When orthorhombic FeSnSb (Fmmm) is calculated with DFT (r2SCAN), the density ρ is 8.19 g cm⁻³, the formation energy ΔEcp relative to the most competing phases is 202 meV/atom, the cohesive energy per atom is 3.30 eV/atom and the N(EF) is 0.51 per eV per atom.
We ran r2SCAN+rVV10, averaged at 300 K on Cs2AgBiBr6 double perovskite and found that its avg. mh* is 0.41 m₀.
When the (1 1 0) cubic Li2PdGa surface (F-43m) is calculated with r2SCAN+rVV10, the workfunction is 3.8 eV.
We ran DFT-PBEsol on tetragonal GeO2 (P42/mnm) (same cell size and shape as OsO2) (remark: without LO-TO splitting) and found that its top zone-centre optical mode is 678 cm-1. In the lab, unstrained GeO2 (rutile-type, P42/mnm) shows a highest zone-centre phonon of 873 cm⁻¹ (300 K, micro-Raman spectroscopy).
We ran DFT (r2SCAN) on trigonal TiW2 (P-3m1) and found that its stiffness matrix element C13 is 180.5 GPa, its stiffness matrix element C33 is 345.3 GPa, its stiffness matrix element C44 is 99.49 GPa, its orientationally averaged unscreened plasma frequency is 5.814 eV, its free-carrier plasma energy in the ab plane is 5.876 eV and its c-axis Drude plasma frequency is 5.690 eV.
When GaP ((001)-plane biaxial strain: -0.75%) is calculated with rSCAN, the conduction-band effective mass is 0.31 m₀. Measurements on GaP (F-43m) find an electron mass of 0.254 m_e (n-type, cyclotron mass, B along [100], pulsed-field cyclotron resonance).
We ran r2SCAN+rVV10 on monoclinic Ta3SBr7 (Cm) and found that its V/N is 25 Å³ per atom.
When RbCu6P2 (P4/mmm) is calculated with r2SCAN+rVV10, the V/N is 17 Å³ per atom.
We ran DFT-PBEsol on face-centered cubic Ba and found that its DOS near EF (about ±0.2 eV) is 1.650 states/eV per atom, its avg. Fermi velocity vF is 3.168 10⁵ m/s, its VRH shear modulus G is 4.76 GPa, its isotropic Young's modulus in the Voigt–Reuss–Hill (VRH) scheme is 12.02 GPa, its stiffness matrix element C11 is 10.00 GPa and its stiffness matrix element C12 is 7.58 GPa. Experimentally, Ba (A2, Im-3m) has a Young's modulus of 12.8 GPa (298 K). Experimentally, Ba (bcc, Im-3m) has a shear modulus of 4.9 GPa.
We ran DFT (r2SCAN) on cubic K2PtBr6 (Fm-3m) and found that its bulk modulus K is 16 GPa. As measured, K2PtBr6 (Fm-3m) has a bulk modulus of 15.2 GPa.
We ran a fit to the RPA's screening (on r2SCAN's bands) on Zn2SeBr2 (P-4m2) and found that its range-separation parameter is 1.21 Å⁻¹.
When ullmannite (NiSbS) is calculated with DFT (LDA), the V/N is 16 Å³ per atom. As measured, it has a volume of 16.95 Å³/atom (diffraction).
When orthorhombic PdBi (Cmcm) is calculated with DFT-PBE, the V/N is 22 Å³ per atom. In the lab, PdBi (P63/mmc) shows a volume of 22.04 Å³/atom (diffraction).
We ran DFT-PBE on a neutral O interstitial in Cu4O3 (I41/amd) (28-atom cell) and found that its DOS near EF (about ±0.4 eV) is 0.533 states/eV per atom, its spin polarisation in the vicinity of the Fermi level is 1.36 % and its largest local magnetic moment (spin contribution) is 0.321 μB.
When trigonal ZnSnPbCl6 (P312) is calculated with WC, the calculated smallest valence-to-conduction band gap at the same k-point is 1.565 eV.
When trigonal HfTi3Al2C2 (P3m1) is calculated with PET-OMat-S (machine-learned potential), the lowest ω_opt(Γ) (< 0 if imaginary) is 74.84 cm-1.